Calculated properties

compound & symmetry & case & theory & remark & result & expt. \\
\hline
Pt2Al3 & P-3m1 & -1.5% biaxial strain in the (0001) plane & PBEsol & doubtful & bare c-axis plasma frequency ω$_p$,c 4.296 eV & - \\
Sb$_3$AsO$_6$ & #2 & - & r2SCAN+rVV10 & - & D$_{calc}$ 5.22 g/cm3; energy above the convex hull of competing phases 40 meV per atom; cohesive energy (E$_{coh}$) 4.23 eV atom⁻¹ & - \\
Fe2(O2)(P2O7) & P-1 & - & r2SCAN+U & - & net magnetization 0.00 μB per atom & - \\
Al$_2$TeO$_6$ & #162 & - & HSE06 & - & enthalpy of formation -2.13 eV atom⁻¹ & - \\
LaGdFe$_2$O$_6$ & #31 & - & r2SCAN+U & the magnetic order is undecided & maximum local magnetic moment 6.87 μB; magnetic polarization J 0.00 T; magnetic energy difference ΔE = E$_{other}$ − E$_{FM}$ (lowest-energy other order) -151.5 meV per magnetic atom & - \\
CaAl2O4 & P21/c & - & r2SCAN, of the electrons alone, at long wavelengths & - & real part of the refractive index 1.678; birefringence Δn 0.027 & refractive index = 1.643 (at 589 nm), size of the birefringence = 0.02 (single crystal, at 589 nm) \\
Cd in Al9Ga27N36 & - & - & VASP (PBE) & - & transition level referenced to the VBM 0.4777 eV; log₁₀ C$_p$ -7.08 cm³/s; temperature position of the DLTS peak 241 K; rate coefficient for radiative electron capture 1.55 10⁻¹³ cm³/s & - \\
rutile-type zinc fluoride & - & under biaxial strain of +2% in the (001) plane & PET-OMAD-S (machine-learned potential) & - & volume 11.9 Å^3/atom & unstrained ZnF2 (P42/mnm): volume = 11.55 Å³/atom (diffraction) \\
Rb$_2$NaCuCl$_6$ & #225 & - & HSE06 & - & calculated VBM–CBM gap 1.47 eV & - \\
Li2ScGaO4 & I-4m2 & - & r²SCAN & - & volume 9.4 Å^3/atom & - \\
Cd$_3$C$_2$O$_5$(CO$_3$)$_2$ & #5 & - & HSE06 & - & calculated minimum direct band gap 4.93 eV & - \\
RbKPd & #194 & - & r²SCAN & - & D$_{calc}$ 3.66 g/cm3; cohesive energy (E$_{coh}$) 1.79 eV atom⁻¹ & - \\
Zr$_3$Cu & #123 & - & LDA & - & volume 18.9 Å^3/atom & - \\
ThIrGe$_3$ & #107 & - & r2SCAN+rVV10 & - & enthalpy of formation -0.67 eV atom⁻¹ & - \\
hexagonal close-packed zinc & - & under biaxial strain of +1.2% in the (0001) plane & PBEsol & - & phonon contribution to the basal-plane electrical resistivity at 300 K 6.883 μΩ-cm; ρ$_c$ (phonon-limited, 300 K) 5.043 μΩ-cm; λ$_{ep}$ 0.418; electronic mean free path at T = 300 K 16.09 nm & unstrained Zn (P63/mmc): resistivity = 6 μΩ cm (along c, heading says room temperature, text says near 0 C), electron–phonon coupling constant = 0.37; unstrained Zn (hexagonal, P63/mmc): resistivity = 5.9 μΩ cm (single crystal, in the basal plane, 298 K) \\
CsTlF2 & P4mm & - & the Bethe-Salpeter equation (on r2SCAN's bands) & - & lowest singlet exciton binding energy from the Bethe–Salpeter equation 0.807 eV; energy of the lowest singlet exciton relative to the lowest triplet 366.8 meV & - \\
K2PdO2 & Immm & - & PBE & - & D$_{calc}$ 4.26 g/cm3; energy above the convex hull of competing phases -31 meV per atom; cohesive energy (E$_{coh}$) 3.36 eV atom⁻¹ & density = 4.436 g/cm³ (X-ray density, X-ray diffraction) \\
TlZnS$_2$ & #164 & - & r2SCAN+rVV10 & - & volume 22.3 Å^3/atom & - \\
FeSc$_2$GaO$_6$ & #187 & - & r2SCAN+U & - & D$_{calc}$ 4.64 g/cm3; energy above the convex hull of competing phases 23 meV per atom & - \\
KH & Fm-3m & - & PBE & - & Poisson's ratio (Hill) 0.196; speed of sound (longitudinal, polycrystalline) 4.412 km s⁻¹; transverse acoustic velocity v$_T$ in polycrystalline form 2.714 km s⁻¹; Θ$_D$ (elastic) 313.1 K & - \\
titanium dioxide (TiO$_2$) & #227 & - & PBEsol & - & static dielectric constant κ 7.1 & TiO2 (phase not stated): static permittivity = 100 (typical value) \\
SrMg3Hg & P4/nmm & wavelength: 300, thickness: 10 & PBEsol, for the best-conducting or the mean polarisation & - & energy of the first plasmon for the polarisation of highest conductivity or averaged over polarisations 9.88 eV & - \\
Mg$_2$PdIn$_2$ & #139 & - & r2SCAN+rVV10 & - & D$_{calc}$ 6.29 g/cm3; energy above the convex hull of competing phases 61 meV per atom; cohesive energy (E$_{coh}$) 3.00 eV atom⁻¹; electronic density of states at the Fermi level N(E$_F$) 0.41 per eV per atom & - \\
rock-salt RbBr & Fm-3m & at 4.5 GPa & PBEsol & doubtful & coefficient of linear expansion at 300 K averaged over the three principal axes 13.43 ppm/°C; overall Grueneisen parameter (T = 300 K) 1.140 & RbBr (rock salt, Fm-3m) at ambient pressure: Grüneisen parameter = 1.537 (single crystal, 295 K); RbBr (rock-salt, Fm-3m) at ambient pressure: linear thermal expansion coefficient = 36.98 10⁻⁶/K (single crystal, 270 K, interferometry) \\